{"compound": "bismuth copper oxyselenide (BiCuOSe)", "space_group": "No. 129", "method": "revTPSS", "elastic constant C33 [GPa]": 95.9, "elastic constant C44 [GPa]": 36.7, "elastic constant C66 [GPa]": 48.8}
{"compound": "scheelite-type scandium vanadate", "system": "ε_biax = +1% in the (001) plane, all other strains zero", "method": "hybrid DFT (HSE06)", "calculated smallest direct gap [eV]": 4.061, "energy relative to the unstrained cell [meV/atom]": 2.572, "mean in-plane stress, positive in tension [GPa]": 4.260, "experimental value": "unstrained ScVO4 (I41/amd): optical gap = 3.49 eV (77 K, lowest band of the luminescence excitation spectrum)"}
{"compound": "Ti2Rh", "space_group": "No. 139", "system": "(100) biaxial strain, ε = +1%", "method": "optB88-vdW", "lowest optical phonon at the zone centre (negative if imaginary) [cm⁻¹]": 158.4}
{"compound": "SnSe(010) [Cmcm] deposited on hexagonal MoTe2(0001)", "method": "r2SCAN+rVV10", "work of separation [J/m²]": 0.428, "shortest distance across [Å]": 3.65, "interface dipole [eV]": -0.0270}